Computed values

According to DFT (LDA), SrAgP in P6_3/mmc has a volume of 21.8 Å³/atom. In the lab, it shows a volume of 23.09 Å³/atom (diffraction).
According to DFT-PBE, YSb7 in Pm-3m (wavelength: 532, thickness: 10) has a least plasma energy over polarisations of 6.34 eV and a width of the hyperbolic range of photon energy of 0.00 eV.